Ba$_4$Ga$_{10}$Sb$_4$O$_{17}$ (P1, No. 1), NSP calculation by r2SCAN → V/N 16.8 Å^3/atom
Zn$_6$Ga$_2$Al (P-1, No. 2) by r2SCAN → V/N 15.3 Å^3/atom
Ba4N2HCl (R-3m) by HSE06 → V/N 25.8 Å^3/atom
CsInBr$_3$ (Imm2, No. 44) by PET-OMat-S+D3(BJ) (machine-learned potential) → V/N 43.5 Å^3/atom
CaMg2BiN (P4/mmm) by r2SCAN → V/N 19.1 Å^3/atom
Na2Li5Sn4 (R-3m) by r2SCAN → V/N 23.2 Å^3/atom; vs experimental value: volume 21.01 Å³/atom (diffraction)
Mg$_2$TlSbN$_4$ (Pmn2$_1$, No. 31) by PBEsol → V/N 14.4 Å^3/atom
Ta$_7$Nb$_2$Pd (P-1, No. 2) by r2SCAN → V/N 17.7 Å^3/atom
La$_4$Te$_3$S (Cmmm, No. 65) by r2SCAN+rVV10 → V/N 31.7 Å^3/atom
AuCu4Sn3 (Pmm2) by PBEsol → V/N 17.7 Å^3/atom
Ca$_2$NiN$_2$ (I4/mmm, No. 139) by r2SCAN → V/N 15.3 Å^3/atom; vs experimental value: volume 15.56 Å³/atom (297 K, diffraction)
GeS$_2$ (germanium disulfide) (P3$_1$21, No. 152) by B1WC → V/N 22.3 Å^3/atom; vs experimental value: GeS2 (I-42d): volume 22.88 Å³/atom (diffraction)
Ba$_3$ScO (Pm-3m, No. 221) by MACE-MPA-0 (machine-learned potential) → V/N 35.4 Å^3/atom
W$_2$Cu (Fmmm, No. 69) by r2SCAN-L → V/N 14.8 Å^3/atom
Ga$_5$AlSb$_6$ (Pmm2, No. 25) by SevenNet-l3i5 (machine-learned potential) → V/N 29.6 Å^3/atom
Ni3Ga (Fm-3m) by WC → V/N 11.1 Å^3/atom
Cs$_2$LaScCd$_2$S$_6$ (C2/m, No. 12), (1+1) SL by LDA → V/N 26.4 Å^3/atom
SnGe$_3$ (R-3m, No. 166), +2% [11-20] uniaxial strain by r2SCAN → V/N 26.1 Å^3/atom
HfMoSi (Ima2, No. 46) by PET-OMat-S (machine-learned potential) → V/N 16.5 Å^3/atom
SnMoSe$_3$Te (Pm, No. 6) by r2SCAN+rVV10 → V/N 24.9 Å^3/atom
C$_{18}$H$_8$B$_2$N$_4$O$_4$ (P-1, No. 2), pressure: 3 GPa by rVV10 → V/N 9.6 Å^3/atom; vs experimental value: C18H8B2N4O4 (P-1) at ambient pressure: volume 11.64 Å³/atom (173 K, diffraction)
Zr$_3$TaNb$_8$ (R3m, No. 160) by PBEsol → V/N 19.1 Å^3/atom
Pd2Ag (I4/mmm) by r2SCAN → V/N 15.6 Å^3/atom
CaO (calcium oxide) (P6$_3$/mmc, No. 194), under biaxial strain of +1.5% in the (0001) plane by rigid-ion Morse (force field) → V/N 14.1 Å^3/atom; vs experimental value: unstrained CaO (Fm-3m): volume 13.92 Å³/atom (300 K, diffraction)
AlAs (aluminum arsenide) by HSEsol → V/N 22.6 Å^3/atom; vs experimental value: volume 22.67 Å³/atom (diffraction)
GdCuSi$_2$ (Cmcm, No. 63) by r2SCAN → V/N 17.0 Å^3/atom
Ca$_2$MnPd$_3$Ge$_4$ (P-4m2, No. 115) by r2SCAN → V/N 18.9 Å^3/atom
Sc$_2$CoAs (P2$_1$/m, No. 11) by r2SCAN → V/N 17.5 Å^3/atom
Na$_2$LiSb (P6$_3$/mmc, No. 194) by r2SCAN+rVV10 → V/N 25.4 Å^3/atom
DyNbO4 (I41/a) by r2SCAN → V/N 12.3 Å^3/atom
Ag$_7$Cu$_3$ (P4mm, No. 99) by r2SCAN → V/N 15.5 Å^3/atom
Th$_2$GeBr$_2$ (R-3m, No. 166) by rev-vdW-DF2 → V/N 30.9 Å^3/atom